| crystal | symmetry | system | method | result | lab value |
|---|---|---|---|---|---|
| GeNiPd | P4/nmm | - | DFT-r2SCAN | isobaric heat capacity at 300 K 72.3 J/(mol K); gravimetric heat capacity (T = 300 K) 0.304 J g⁻¹ K⁻¹; electronic part of the specific heat 0.3 J/(mol K) | - |
| N3Nb2V | Cm | - | PBEsol+DMFT | Sommerfeld coefficient γ 1.296 mJ/(mol K²) | - |
| CoLaRh | Imma | keeping the LaIrRh lattice | PBEsol+DMFT | Sommerfeld coefficient γ 12.711 mJ/(mol K²) | - |
| Sc4Y3 | Immm | - | DFT-r2SCAN | formation energy relative to the convex hull 98 meV atom⁻¹; cohesive energy (E_coh) 3.97 eV/atom; electronic density of states at the Fermi level N(E_F) 1.09 per eV per atom; bare electronic specific heat coefficient γ 17.92 mJ/(mol K²); mass density 3.70 g/cm³ | - |
| La2Mg4PdPt | Amm2 | - | DFT-r2SCAN | formation energy relative to the convex hull 1 meV atom⁻¹; cohesive energy (E_coh) 3.71 eV/atom; electronic density of states at the Fermi level N(E_F) 0.52 per eV per atom; bare electronic specific heat coefficient γ 9.84 mJ/(mol K²); mass density 5.95 g/cm³; ΔE_f with SOC -0.638 eV/atom | - |
| Co3Si | Fm-3m | - | PBEsol+DMFT | Sommerfeld coefficient γ 88.52 mJ/(mol K²) | - |
| BaFS | C2/m | - | DFT-r2SCAN | Cv (T = 50 K) 22.8 J/(mol K); Cv (T = 100 K) 47.1 J/(mol K); Cv (T = 200 K) 64.5 J/(mol K); Cv (T = 298 K) 69.6 J/(mol K); Cv (T = 600 K) 73.5 J/(mol K); Cv (T = 1000 K) 74.4 J/(mol K) | - |
| Hf2TiNi2 | Immm | (001) surface, 4.2 Å film | PBEsol+DMFT | Sommerfeld coefficient γ 22.075 mJ/(mol K²) | - |
| BiCaPd2 | Pmmn | - | DFT-r2SCAN | formation energy relative to the convex hull 20 meV atom⁻¹; cohesive energy (E_coh) 3.78 eV/atom; electronic density of states at the Fermi level N(E_F) 0.47 per eV per atom; bare electronic specific heat coefficient γ 4.40 mJ/(mol K²); mass density 8.86 g/cm³; ΔE_f with SOC -0.599 eV/atom | - |
| Hf2In3N3Zr4 | C2/c | - | DFT-r2SCAN | formation energy relative to the convex hull 0.0 meV atom⁻¹; cohesive energy (E_coh) 5.95 eV/atom; electronic density of states at the Fermi level N(E_F) 0.38 per eV per atom; bare electronic specific heat coefficient γ 10.9 mJ/(mol K²); mass density 8.90 g/cm³; ΔE_f with SOC -1.199 eV/atom | - |
| ordered Sc0.5In0.5N | P2/m | - | DFT-r2SCAN | lowest optical phonon frequency at Γ (imaginary shown as negative) 112.8 cm^-1; direction-averaged CLTE at 300 K 8.825 ppm/°C; heat-capacity-weighted average of the mode Grüneisen parameters at 300 K 1.911; heat capacity at constant pressure (300 K) 40.64 J/(mol K); third-law entropy at 298.15 K 40.14 J/(mol K) | - |
| Cu5PtZn6 | Cmmm | - | DFT-r2SCAN | formation energy relative to the convex hull 17 meV atom⁻¹; cohesive energy (E_coh) 3.02 eV/atom; electronic density of states at the Fermi level N(E_F) 0.26 per eV per atom; bare electronic specific heat coefficient γ 7.4 mJ/(mol K²); mass density 9.78 g/cm³; ΔE_f with SOC -0.187 eV/atom | - |
| CMgScSnTi | Pmmm | - | PBEsol+DMFT | Sommerfeld coefficient γ 9.185 mJ/(mol K²) | - |
| AgCuZr6 | I4/mmm | - | DFT-r2SCAN | formation energy relative to the convex hull 40 meV atom⁻¹; cohesive energy (E_coh) 5.16 eV/atom; electronic density of states at the Fermi level N(E_F) 0.61 per eV per atom; bare electronic specific heat coefficient γ 11.60 mJ/(mol K²); mass density 7.11 g/cm³ | - |
| Au2Ba6HI3 | C2/m | - | r2SCAN+rVV10 | formation energy relative to the convex hull 44 meV atom⁻¹; cohesive energy (E_coh) 3.44 eV/atom; electronic density of states at the Fermi level N(E_F) 0.11 per eV per atom; bare electronic specific heat coefficient γ 3.0 mJ/(mol K²); mass density 5.71 g/cm³; ΔE_f with SOC -1.128 eV/atom | - |
| Al3CuRu | I4mm | - | PBEsol+DMFT | Sommerfeld coefficient γ 3.180 mJ/(mol K²) | - |
| chalcopyrite CuSe2Tl | - | - | DFT-PBEsol | direction-averaged CLTE at 300 K 7.073 ppm/°C; heat-capacity-weighted average of the mode Grüneisen parameters at 300 K 0.764; heat capacity at constant pressure (300 K) 96.72 J/(mol K); third-law entropy at 298.15 K 171.48 J/(mol K) | standard entropy = 180 J/(mol K) (at 298 K, by electromotive force measurements) |
| CuKNiSe3 | P21/m | - | DFT-r2SCAN | formation energy relative to the convex hull 58 meV atom⁻¹; cohesive energy (E_coh) 3.38 eV/atom; electronic density of states at the Fermi level N(E_F) 0.36 per eV per atom; bare electronic specific heat coefficient γ 5.04 mJ/(mol K²); mass density 4.96 g/cm³ | - |
| Al3Pd2Sr3 | Pnma | - | DFT-r2SCAN | formation energy relative to the convex hull 95 meV atom⁻¹; cohesive energy (E_coh) 3.54 eV/atom; electronic density of states at the Fermi level N(E_F) 0.67 per eV per atom; bare electronic specific heat coefficient γ 12.64 mJ/(mol K²); mass density 4.51 g/cm³ | - |
| IrIn2 | Fm-3m | - | PET-OMAD-S (machine-learned potential) | lowest optical phonon frequency at Γ (imaginary shown as negative) 140.7 cm^-1; direction-averaged CLTE at 300 K 9.729 ppm/°C; heat-capacity-weighted average of the mode Grüneisen parameters at 300 K 1.706; heat capacity at constant pressure (300 K) 73.83 J/(mol K); third-law entropy at 298.15 K 125.40 J/(mol K) | - |
| ScTiIr | Pnma | - | PBEsol+DMFT | Sommerfeld coefficient γ 8.166 mJ/(mol K²) | - |
| Ba2Ag6Ga3 | P-62m | - | DFT-r2SCAN | formation energy relative to the convex hull 91 meV atom⁻¹; cohesive energy (E_coh) 2.91 eV/atom; electronic density of states at the Fermi level N(E_F) 0.65 per eV per atom; bare electronic specific heat coefficient γ 16.8 mJ/(mol K²); mass density 7.20 g/cm³ | - |
| BiNpTe | P4/nmm | - | r2SCAN+rVV10 | formation energy relative to the convex hull 0.0 meV atom⁻¹; cohesive energy (E_coh) 4.35 eV/atom; bare electronic specific heat coefficient γ 0.54 mJ/(mol K²); mass density 10.37 g/cm³; ΔE_f with SOC -0.947 eV/atom | - |
| GaRe4Ti5 | P4/mmm | - | DFT-r2SCAN | formation energy relative to the convex hull 24 meV atom⁻¹; cohesive energy (E_coh) 6.14 eV/atom; electronic density of states at the Fermi level N(E_F) 0.63 per eV per atom; bare electronic specific heat coefficient γ 14.8 mJ/(mol K²); mass density 11.58 g/cm³; ΔE_f with SOC -0.480 eV/atom | - |
| HfSSe7V3 | Cm | - | PBEsol+DMFT | Sommerfeld coefficient γ 57.55 mJ/(mol K²) | - |
| hexagonal Ga2S3 | - | - | DFT-r2SCAN | Cv (T = 50 K) 28.5 J/(mol K); Cv (T = 100 K) 61.0 J/(mol K); Cv (T = 200 K) 97.0 J/(mol K); Cv (T = 298 K) 110.5 J/(mol K); Cv (T = 600 K) 121.0 J/(mol K); Cv (T = 1000 K) 123.5 J/(mol K) | Ga2S3 (monoclinic ordered metal-deficient zinc blende, Cc): heat capacity = 112.6 J/(mol K) (powder, 298 K, Tian-Calvet and relaxation calorimetry) |
| A15 V3Au | Pm-3n | - | PBEsol+DMFT | Sommerfeld coefficient γ 36.980 mJ/(mol K²) | - |
| Cu3Sr | P63/mmc | - | DFT-r2SCAN | formation energy relative to the convex hull 0.0 meV atom⁻¹; cohesive energy (E_coh) 3.43 eV/atom; electronic density of states at the Fermi level N(E_F) 0.38 per eV per atom; bare electronic specific heat coefficient γ 3.56 mJ/(mol K²); mass density 5.86 g/cm³ | - |
| AlRu4 | I4/m | - | PBEsol+DMFT | Sommerfeld coefficient γ 16.885 mJ/(mol K²) | - |
| ordered Mg0.5Zn0.5Te | P-4m2 | - | r2SCAN+rVV10 | Cv (T = 50 K) 20.0 J/(mol K); Cv (T = 100 K) 34.6 J/(mol K); Cv (T = 200 K) 44.6 J/(mol K); Cv (T = 298 K) 47.4 J/(mol K); Cv (T = 600 K) 49.2 J/(mol K); Cv (T = 1000 K) 49.6 J/(mol K) | - |
| AlIn2Pt3Zr3 | Amm2 | - | DFT-r2SCAN | formation energy relative to the convex hull 0.0 meV atom⁻¹; cohesive energy (E_coh) 5.73 eV/atom; electronic density of states at the Fermi level N(E_F) 0.24 per eV per atom; bare electronic specific heat coefficient γ 5.04 mJ/(mol K²); mass density 10.82 g/cm³; ΔE_f with SOC -1.002 eV/atom | - |
| Ba6Br3ClGe2 | C2/m | - | r2SCAN+rVV10 | formation energy relative to the convex hull 49 meV atom⁻¹; cohesive energy (E_coh) 3.91 eV/atom; electronic density of states at the Fermi level N(E_F) 0.15 per eV per atom; bare electronic specific heat coefficient γ 4.3 mJ/(mol K²); mass density 4.52 g/cm³ | - |